Calculated properties

crystal & space group & system & method & remark & result & expt. \\
\hline
VFe₃Si₂ & P3̄m1 & - & r²SCAN & - & n(V 3d) per atom summed over filled states 3.9; DOS-weighted average of E − EF over occupied V 3d states -3.19 eV; n(Fe 3d) per atom summed over filled states 7.1; DOS-weighted average of E − EF over occupied Fe 3d states -2.50 eV; n(Si 3p) per atom summed over filled states 3.0; DOS-weighted average of E − EF over occupied Si 3p states -5.34 eV & - \\
HfC(100) [Fm3̄m] deposited on ZrC(100) [Fm3̄m] & - & - & r²SCAN+rVV10 & - & ideal work of separation 4.18 J m⁻²; shortest nearest-neighbor distance across the interface 2.32 Å; contact potential difference Φ(HfC) − Φ(ZrC) 0.164 eV & - \\
NbWMo₆ & P4/mmm & - & r²SCAN & - & bare intraband plasma frequency ħω_p 6.56 eV; lowest bulk plasmon energy 11.07 eV; plasmonic FOM (−Re ε/Im ε) at 633 nm 0.04; solar-weighted absorptance of an optically thick sample 34 %; visible light transmittance of a 10 nm film 15 %; hyperbolic bandwidth 0.00 eV & - \\
AgBi₂CuO₂Se₂ & P4̄m2 & p-type carriers & r²SCAN with spin–orbit coupling & The undoped crystal's own electrons and holes change the coefficient by 10 μV/K or more up to 10¹⁹ per cm³ at 600 K and up to 10²⁰ at 900 K, and the second set's often at heavier doping and lower temperature too. Those values, of which some even have their sign reversed, hang on the gap, and on giving electrons and holes the same relaxation time. r2SCAN usually makes a gap too narrow. HSE06 gives these bands a gap of 0.83 eV & peak relaxation-time-normalized power factor at 300 K 26 ×10¹⁰ W/(m K² s); peak relaxation-time-normalized power factor at 600 K 49 ×10¹⁰ W/(m K² s); peak relaxation-time-normalized power factor at 900 K 60 ×10¹⁰ W/(m K² s) & - \\
alpha-GeSe & - & - & r²SCAN+rVV10 & - & calculated band gap 1.02 eV & band gap 1.0 eV (single crystal, optical absorption) \\
MoGeSi & I4mm & - & r²SCAN & - & bulk modulus 196 GPa & - \\
CaSc₂MgZn₄ & R3̄m & - & r²SCAN & - & average Bader volume of Ca 13.2 Å³; average Bader volume of Sc 13.3 Å³; average Bader volume of Mg 6.5 Å³; average Bader volume of Zn 27.1 Å³ & - \\
LaNb₂Al₄ & I4/mmm & (100) face, 10.5 Å thick & SG4 & - & average DOS within approximately ±0.2 eV of the Fermi level 0.748 states/eV per atom & - \\
Nb₂Co₃Ir & P6₃/mmc & - & r²SCAN & - & Vzz(Nb) -1.11 ×10²¹ V/m²; Nb quadrupolar coupling magnitude 8.58 MHz; highest Nb NQR frequency 1.39 MHz; Vzz(Co) 2.18 ×10²¹ V/m² & - \\
PbAtI & Cm & - & LDA & - & hole effective mass mh* harmonically averaged over directions 0.444 m0; energy of mixing ΔE_mix (reference states: PbAt₂ and PbI₂, both in space group P63mc) -0.014 meV per atom & - \\
Ni₆ZnIn & P4/mmm & - & r²SCAN with spin–orbit coupling & - & total spin magnetisation (μ₀M_spin) 0.30 T & - \\
MgMoN₂(0001) [P6₃/mmc] with a ZnGa₂O₄(111) [Fd3̄m] overlayer & - & - & r²SCAN+rVV10 with HSE06 band edges & - & valence-band offset (ZnGa₂O₄ minus MgMoN₂) -4.23 eV; conduction-band offset (ZnGa₂O₄ minus MgMoN₂) -1.09 eV & - \\
SrSbSe₂F & P4/nmm & p-type carriers & HSE06 with spin–orbit coupling & - & thermoelectric power at 300 K and a carrier density of 1e+19 cm⁻³ 127 μV/K; thermoelectric power at 300 K and a carrier density of 1e+20 cm⁻³ 36 μV/K & - \\
Fe₃Zn₅ & Cmmm & double counting: fixed, kelvin: 600 & r²SCAN+DMFT at 600 K with a fixed double counting, paramagnetic & - & DMFT gap in the paramagnetic phase 0.0 eV; maximum persistent local moment μ_loc (one Cartesian component, paramagnetic DMFT) 2.13 μ_B; largest DMFT instantaneous local moment m_inst along the spin quantisation axis 2.43 μ_B & - \\
Y11Rh4Ga9 & Cmmm & - & r²SCAN & - & n(Ga 4p) per atom summed over filled states 2.3; DOS-weighted average of E − EF over occupied Ga 4p states -2.07 eV & - \\
Li₄UF₈ & Pnma & - & r²SCAN+U & - & ΔHf -3.50 eV per atom & - \\
MgCd₅S₆ & Cm & biaxial ε∥ = -3.6%, (010) plane & PBEsol & - & wavenumber of the lowest-lying optical phonon at the Brillouin zone centre (negative if imaginary) 37.67 cm-1 & - \\
SrCaO₂ & P4/mmm & at 4 gigapascals & r²SCAN-L & - & V/N 15.0 Å³/atom & - \\
Hf₄CAs₂N & P3̄m1 & - & r²SCAN & - & N(EF) 0.32 per eV per atom & - \\
C₁₉H₁₈N₂O & Cc & - & r²SCAN+rVV10 & - & electron density-of-states effective mass 10 m0; effective density of states in the conduction band at 300 K 8.4e+20 per cm³; gap to the next-higher conduction band 0.00 eV; hole effective mass 11 m0; valence band DOS mass 6.7 m0; effective density of states at the valence band edge at 300 K 4.3e+20 per cm³ & - \\
Zr2P3S & P4mm & - & r²SCAN & - & bulk modulus 134 GPa & - \\
Nb2Ti3V4 & P-3m1 & +2% biaxial strain in the (0001) plane, other dimensions held & HSE06 & - & calculated band gap 0.00 eV & - \\
HgGa₂Se₂ & R3̄m & - & r²SCAN with spin–orbit coupling & - & 900 K intrinsic carrier concentration 1.2e+16 per cm³ & - \\
Rh₂Pt₅ & C2/m & uniaxially strained by +2% along [100], zero transverse strain & r²SCAN & - & average DOS within approximately ±0.2 eV of the Fermi level 1.836 states/eV per atom; strain energy Es 6.479 meV per atom; σ (uniaxial, tension positive) 6.764 GPa & - \\
Ta4VFe & C2/m & - & PBEsol & without LO-TO splitting & highest optical phonon frequency at Γ 264 cm-1 & - \\
Zr₂FeIr₃Si₄ & P4̄m2 & - & r²SCAN & - & net magnetization 0.00 μ_B/atom & - \\
PrNiGa₂ & Cmmm & - & r²SCAN & - & hyperbolic bandwidth 0.00 eV; mean interband ε″ (800–2500 nm) 26 & - \\
VNbO4 & P-4m2 & - & RPA@r²SCAN & - & ΔHf -2.55 eV per atom & - \\
Ca₆RhAu₅ & Immm & - & r²SCAN & - & maximum ρλ over the transport axes 12.4 ×10⁻¹⁶ Ω m² & - \\
TaNbBeB & Amm2 & - & r²SCAN & - & Vzz(Ta) -11.0 ×10²¹ V/m²; ηQ(Ta) 0.17; Ta quadrupolar coupling magnitude 842 MHz; highest Ta NQR frequency 180 MHz; Vzz(Nb) -3.57 ×10²¹ V/m²; ηQ(Nb) 0.07 & - \\
U₂Fe₃Si & P6₃/mmc & - & r²SCAN & - & V/N 15.0 Å³/atom & - \\
CuC₄ONH₇Cl & C2/m & - & r²SCAN+rVV10 & - & pressure derivative of the band gap -42.2 meV/GPa; calculated hydrostatic deformation potential of the gap (dE_g/dlnV) 0.59 eV; calculated hydrostatic deformation potential of the lowest direct gap (dE/d ln V) 0.40 eV; bulk modulus under hydrostatic loading 14.0 GPa & - \\